crystal; symmetry; case; experimental value; method; volume [Å³/atom]
Rb2LiLuF6; R-3m; -; -; HSE; 17
rhombohedral perovskite lanthanum aluminium oxide; -; pressure: 3 GPa; LaAlO3 (R-3c) at ambient pressure: volume 10.85 Å³/atom (diffraction); GGA-PBEsol; 11
Li3Ta2S4Cl; R-3m; -; -; r²SCAN; 16
lanthanum monotelluride; I4/mmm; -; LaTe (Fm-3m): volume 33.11 Å³/atom (diffraction); GGA-PBE; 34
CsNi2As2; I4/mmm; -; -; r2SCAN+rVV10; 22
Lu2GaNbO6; P2_1/c; -; -; r²SCAN; 13
Ni7FeO8; Fm-3m; -; -; r2SCAN+U; 9
nickelous oxide; P6_3/mmc; -; NiO (Fm-3m): volume 9.12 Å³/atom (diffraction); r²SCAN; 9
rutile SnO2; P42/mnm; +3% biaxial strain in the (001) plane; unstrained SnO2 (P42/mnm): volume 11.92 Å³/atom (diffraction); PBE+D3(BJ); 13
ZrPd3; Pm-3m; -; ZrPd3 (P63/mmc): volume 15.74 Å³/atom (diffraction); r²SCAN; 16
SrMoSe4; I4_1/a; -; -; PET-OMAD-S (machine-learned potential); 28
caesium hexachlorogermanate; Fm-3m; -; volume 29.56 Å³/atom (diffraction); r²SCAN; 31
Cs4Pb4Cl3F9; P4mm; -; -; r²SCAN; 27
WSiN2; P3m1; -; -; r²SCAN; 10
Hg3HfCl6; P-1; -; -; rev-vdW-DF2; 27
Ta2VB4C; R-3m; -; -; r²SCAN; 9
Ta2BS2; R-3m; -; -; r2SCAN+rVV10; 16
ZrNb4Be2Si; Fmm2; spin-unpolarized; -; r²SCAN; 16
AlCu; R-3m; -; AlCu (C2/m): volume 14.03 Å³/atom (diffraction); GGA-PBE; 14
LiMgGaH6; P-1; -; -; r²SCAN; 10
ordered Sn0.25Si0.75; P-4m2; -; -; PET-OMAD-S (machine-learned potential); 23
AuScF4; R-3m; -; -; r²SCAN; 13
rock-salt HfN; Fm-3m; at 1.5 GPa; HfN (Fm-3m) at ambient pressure: volume 11.53 Å³/atom (diffraction); GGA-PBE; 12
hexagonal WC; P-6m2; -2.4% uniaxial strain along [0001]; unstrained WC (P-6m2): volume 10.38 Å³/atom (300 K, diffraction); r²SCAN; 10